Experiments find that MgAlB4 (P6/mmm, 6 atoms per cell, 16 K, synchrotron X-ray powder diffraction) has a conventional cell volume of 54 Å³. Experiment gives Cr2Ti (C15, Fd-3m, 24 atoms per cell) a conventional cell volume of 335 Å³. Experiments find that NaLaH2S2O9 (P3121, 45 atoms per cell, 296 K, diffraction) has a conventional cell volume of 559 Å³. Experiment gives BaBr2O6 (C2/c, Z = 4, diffraction) a conventional cell volume of 648 Å³. Experiment gives HgI (I4/mmm, 8 atoms per cell, single crystal, 150 K, single-crystal X-ray diffraction) a conventional cell volume of 279 Å³. Experiment gives GdCo5 (P6/mmm, 6 atoms per cell) a conventional cell volume of 85 Å³. Experiment gives MgNiGe (orthorhombic TiNiSi type, Pnma, 12 atoms per cell, 300 K, Pnma setting, X-ray diffraction) a conventional cell volume of 183 Å³. Experiment gives V5P3N (filled Mn5Si3 type, P63/mcm, 18 atoms per cell) a conventional cell volume of 196 Å³. Experiments find that GeSe (orthorhombic alpha-GeSe, Pnma, 8 atoms per cell, single crystal, 250.7 K, Pnma setting, single-crystal XRD) has a conventional cell volume of 183 Å³. Experiments find that VI3 (BiI3 type, R-3, hexagonal axes, Z = 6, 298 K) has a conventional cell volume of 827 Å³. Experiment gives MgO (Fm-3m, Z = 4, bulk) a conventional cell volume of 75 Å³. Experiments find that V4GaS8 (R3m, hexagonal axes, 39 atoms per cell, diffraction) has a conventional cell volume of 672 Å³. Experiment gives NbS2 (P63/mmc, 6 atoms per cell, X-ray diffraction) a conventional cell volume of 115 Å³. Experiment gives MoS2 (β (hP6), P63/mmc, 6 atoms per cell) a conventional cell volume of 106 Å³. Experiments find that GaAs (F-43m, Z = 4, 298 K, rounded to two digits) has a conventional cell volume of 176 Å³. Experiments find that LiMn2O4 (Fd-3m, 56 atoms per cell, powder, X-ray Rietveld refinement) has a conventional cell volume of 559 Å³. Experiments find that Pd2Cl2O (I41/amd, Z = 4, cell quoted from ICSD 61333) has a conventional cell volume of 393 Å³. Experiment gives TiH2 (Fm-3m, 12 atoms per cell, diffraction) a conventional cell volume of 89 Å³. Experiment gives C10H20MnO12 (P-1, 43 atoms per cell, 293 K, diffraction) a conventional cell volume of 386 Å³. Experiment gives CoH9C4NO6 (Pnma, Z = 4, 100 K, diffraction) a conventional cell volume of 781 Å³. Experiment gives MnO2 (Pnma, Z = 4, diffraction) a conventional cell volume of 120 Å³. Experiment gives KSmPdO3 (C2/m, Z = 4, 294 K, diffraction) a conventional cell volume of 365 Å³. Experiments find that K3Bi2P3O12 (C2/c, Z = 4, 293 K, diffraction) has a conventional cell volume of 1150 Å³. Experiment gives NpBi (NaCl type (B1), Fm-3m, Z = 4) a conventional cell volume of 259 Å³. Experiments find that Nd (α, hexagonal, P63/mmc, 4 atoms per cell, 298 K) has a conventional cell volume of 137 Å³. Experiments find that Sr2CrNbO6 (Fm-3m, Z = 4, powder, Rietveld refinement) has a conventional cell volume of 488 Å³. Experiment gives Zr5Ga3 (D8_8, P63/mcm, 16 atoms per cell) a conventional cell volume of 324 Å³. Experiment gives HoAl3Pb2O8 (Pn-3m, Z = 4, diffraction) a conventional cell volume of 835 Å³. Experiments find that SnMgCu (CaF2 type, F-43m, 12 atoms per cell) has a conventional cell volume of 245 Å³. Experiment gives Ho4Sb3 (I-43d, 28 atoms per cell, diffraction) a conventional cell volume of 747 Å³. Experiments find that Ca2SiO4 (P21/c, Z = 4, diffraction) has a conventional cell volume of 345 Å³. Experiments find that HC2NCl (P21/c, Z = 8, 294 K, diffraction) has a conventional cell volume of 582 Å³.